Computed values

Calculations on CsNa2Bi in Fm-3m, no. 225 (fixed CsNa2Sb cell) with PBE0-1/3 yield a theoretical direct band gap of 1.720 eV.

With HISS, we obtain for Cs4AuCuAs2 in C2/m, no. 12 (uniaxial [100] strain of -0.75%) a theoretical direct band gap of 1.876 eV.

With HSE12s, we obtain for Ga2AlAs3 in P3m1 (at 4 GPa) a theoretical direct band gap of 2.154 eV.

Calculations on C2H8N2 in P2_1/c, no. 14 (under 3 GPa pressure) with r2SCAN+D4 yield a theoretical direct band gap of 5.122 eV.

Calculations on Cd5ZnSe4Te2 in P3m1, no. 156 with r2SCAN-L yield a theoretical direct band gap of 0.298 eV.

Calculations on AgInAt4 in I-4, no. 82 ((001) biaxial strain, ε = +1.6%) with r²SCAN yield a theoretical direct band gap of 1.725 eV.

With DD-r2SCANH, we obtain for Pb2BO3Br in P321, no. 150 a theoretical direct band gap of 5.205 eV. As measured, it has a band gap of 3.33 eV (UV absorption edge).

Calculations on GaAl3N4 in C2/m with r²SCAN yield a theoretical direct band gap of 4.234 eV. In experiments on Al0.75Ga0.25N (alloy, wurtzite, P63mc), the band gap is 5.25 eV (film, 300 K, deep-UV photoluminescence).

Calculations on ZrSnS2Se2 in P3m1 (+2.4% biaxial strain in the (0001) plane) with HSE06@PBE yield a theoretical direct band gap of 2.041 eV.

Calculations on pyrite-type ZnO2 ((001) biaxial strain, ε = +3%) with AM05 yield a theoretical direct band gap of 2.319 eV.

With HSE06, we obtain for Rb2SnBrI3 in Immm, no. 71 a theoretical direct band gap of 1.282 eV.

With r2SCANh, we obtain for chalcopyrite AgAlS2 in I-42d, no. 122 (under 0.5 GPa pressure) a theoretical direct band gap of 3.211 eV. As measured, AgAlS2 (I-42d) at ambient pressure has a band gap of 3.19 eV (single crystal, 300 K, thermoreflectance).

With OFR2, we obtain for ordered Ga0.75Al0.25N in R3m, no. 160 a theoretical direct band gap of 2.127 eV. When Ga0.75Al0.25N (alloy, P63mc) is measured, the band gap is 3.95 eV (film, 106 nm, 300 K, spectroscopic ellipsometry).

With optB86b-vdW, we obtain for MgI2 in P3m1, no. 156 a theoretical direct band gap of 3.785 eV.

With evGW0@r2SCAN, we obtain for In3Ga2As2Sb3 in C2 (on the lattice of In3Ga2P2Sb3) a theoretical direct band gap of 0.900 eV.

Calculations on ordered Mg0.4Cd0.2Zn0.4Te(100) in I-4m2, no. 119 (6.7 Å thick) with AM05 yield a theoretical direct band gap of 1.960 eV.